First-principles data

PET-OMat-S+D3(BJ) (machine-learned potential) run on Ba2Er2O5 [C2/m], +2.25% biaxial strain in the (010) plane finished: mean atomic volume = 17.5 A^3/atom
r2SCAN+rVV10 run on CsAg4GaSnAs4Se12 [I-4] finished: calculated density = 5.25 g/cm³, decomposition energy ΔE_d (compound minus competing phases) = 19 meV per atom, cohesive energy of the solid = 3.15 eV atom⁻¹
vdW-DF-cx run on zinc sulphide [P6₃mc], +2% biaxial strain in the (0001) plane finished: calculated minimum direct energy gap = 2.107 eV [experiment: unstrained ZnS (F-43m): band gap = 3.7 eV (295 K, optical transmission)]
r2SCAN+DMFT at 600 K with a fixed double counting run on CrFeP (chromium iron phosphide) [Pnma] finished: resistivity change with the assumed scattering rate scaled by 0.1 = 6 %, paramagnetic PF (DMFT, 600 K) = 0.1 μW/(cm K²), paramagnetic-state electron thermal conductivity at 600 K from dynamical mean-field theory = 4.8 W m⁻¹ K⁻¹